Computed values

We ran r²SCAN on triclinic Mg6CoFe17O31N (space group P1) and found that its maximum on-site magnetic moment is 3.91 Bohr magnetons, its spontaneous magnetization is 1.13 T and its energy advantage of parallel spin alignment over the best alternative arrangement is -183 meV per magnetic atom.
When AgFe2F8 (space group Pmna) is calculated with r2SCAN+U, the maximum on-site magnetic moment is 4.03 Bohr magnetons, the spontaneous magnetization is 0.00 T and the energy advantage of parallel spin alignment over the best alternative arrangement is -98 meV per magnetic atom.
We ran r²SCAN on orthorhombic Zr6SnSi2 (space group Pnnm) (remark: the magnetic order is undecided) and found that its maximum on-site magnetic moment is 0.07 Bohr magnetons, its spontaneous magnetization is 0.03 T, its magnitude of the spin polarization at the Fermi level is 9 % and its energy advantage of parallel spin alignment over the best alternative arrangement is 1 meV per magnetic atom.
When trigonal FeIn2Te4 (space group P-3m1) is calculated with r2SCAN+rVV10, the maximum on-site magnetic moment is 3.39 Bohr magnetons, the spontaneous magnetization is 0.00 T and the energy advantage of parallel spin alignment over the best alternative arrangement is -59 meV per magnetic atom.
When orthorhombic CsFeO2 (space group Ima2) is calculated with r2SCAN+U, the maximum on-site magnetic moment is 3.67 Bohr magnetons, the spontaneous magnetization is 0.00 T and the energy advantage of parallel spin alignment over the best alternative arrangement is -359 meV per magnetic atom. In the lab, CsFeO2 (Pbca) shows an ordered moment of 3.9 μB (for Fe, neutron powder diffraction).
When tetragonal LaCrAsO (space group P4/nmm) is calculated with r²SCAN, the maximum on-site magnetic moment is 3.09 Bohr magnetons, the spontaneous magnetization is 0.00 T, the magnitude of the spin polarization at the Fermi level is 0.00 % and the energy advantage of parallel spin alignment over the best alternative arrangement is -171 meV per magnetic atom. Experimentally, it has an ordered moment of 1.57 μB (ZrCuSiAs-type tetragonal, for Cr, 300 K, powder neutron diffraction).
When trigonal MnFeSn (space group P-3m1) is calculated with r²SCAN, the maximum on-site magnetic moment is 3.75 Bohr magnetons, the spontaneous magnetization is 0.00 T, the magnitude of the spin polarization at the Fermi level is 0.00 % and the energy advantage of parallel spin alignment over the best alternative arrangement is -29 meV per magnetic atom.
We ran r2SCAN+U+rVV10 on Cr2Ru2O11 (space group Pmmn) and found that its maximum on-site magnetic moment is 0.72 Bohr magnetons, its spontaneous magnetization is 0.00 T, its magnitude of the spin polarization at the Fermi level is 0.00 % and its energy advantage of parallel spin alignment over the best alternative arrangement is -47 meV per magnetic atom.